In the laboratory, NaTe3 (P-3c1, Z = 12) shows a unit cell volume of 1550 Å³.

According to lab measurements, TiC (fcc (rock-salt), Fm-3m, 8 atoms per cell) has a unit cell volume of 80.9 Å³.

According to lab measurements, BaGe (Cmcm, 8 atoms per cell, X-ray diffraction) has a unit cell volume of 260.3 Å³.

In the laboratory, C9H10N2S2 (P-1, Z = 2, 295 K, diffraction) shows a unit cell volume of 521.7 Å³.

According to lab measurements, UO3 (δ, ReO3 type, Pm-3m, 4 atoms per cell) has a unit cell volume of 71.47 Å³.

According to lab measurements, NiO (Fm-3m, 8 atoms per cell) has a unit cell volume of 73.03 Å³.

In the laboratory, K2Zr(PO4)2 (P-3, Z = 1, single crystal) shows a unit cell volume of 209.1 Å³.

In the laboratory, RhNiAs (zaccariniite, Cu2Sb type, P4/nmm, 6 atoms per cell) shows a unit cell volume of 77.59 Å³.

In the laboratory, CrB4 (Immm, 10 atoms per cell, diffraction) shows a unit cell volume of 74.47 Å³.

In the laboratory, Na2NiH8S2O12 (P21/c, 50 atoms per cell, 294 K, diffraction) shows a unit cell volume of 491.2 Å³.

According to lab measurements, Hf4Co4Si7 (Co4Zr4Ge7 type, I4/mmm, 60 atoms per cell) has a unit cell volume of 813.5 Å³.

According to lab measurements, GdCu (Pm-3m, 2 atoms per cell, polycrystal, 295 K, powder X-ray diffraction) has a unit cell volume of 43.54 Å³.

In the laboratory, Al2SiO4F2 (Pnma, 36 atoms per cell, 293 K, diffraction) shows a unit cell volume of 344 Å³.

In the laboratory, Ti2InN (P63/mmc, Z = 2, powder XRD) shows a unit cell volume of 114.4 Å³.

According to lab measurements, EuRu2P2 (I4/mmm, 10 atoms per cell, X-ray diffraction) has a unit cell volume of 174.9 Å³.

According to lab measurements, TaS2 (6R, R-3m, hexagonal axes, Z = 6) has a unit cell volume of 345.3 Å³.